Compound & Symmetry & System & experiment & Theory & Remark & Result \\
\hline
Ru2SrNaO6 & Pmc21 & - & - & PBEsol & doubtful & spin polarization near EF 9.12 % \\
pyrochlore V2Lu2O7 & - & pressure: 2 GPa & V2Lu2O7 (Fd-3m) at ambient pressure: ordered moment = 0.97 μB (powder, for V, 5 K, SQUID saturation moment per V) & PBEsol & - & spin polarization near EF 97.70 %; maximum local spin moment 0.999 μB \\
Mn2CaAs2 & P4/nmm & - & - & PBEsol & not the ground state & spin polarization near EF -25.77 %; maximum local spin moment 3.195 μB \\
CoFeRu4Sc6 & P4/mmm & periodic 1/1 multilayer & - & HISS & - & spin polarization near EF -9.08 %; maximum local spin moment 3.038 μB \\
Ti2ZrMoTe8 & P2/m & sheet, 1 layer & - & r2SCAN+rVV10 & not the ground state; doubtful & spin polarization near EF 36.57 % \\
CoGaF6 & R-3 & -1.5% [0001] uniaxial strain & - & r2SCAN & - & spin polarization near EF -100 %; maximum local spin moment 3.248 μB; strain energy 0.794 meV per atom; uniaxial stress (+ tensile, − compressive) -1.441 GPa \\
VO3 & R-3m & - & - & r2SCAN & - & spin polarization near EF -94.03 % \\
melilite-type MgEu2Si2O7 & - & substitutional yttrium impurity at the europium site (Y_Eu), on 1 of 8 sublattice sites & - & PBEsol & - & spin polarization near EF 89.72 %; total spin moment ms of the cell 49.45 μB; maximum local spin moment 6.798 μB \\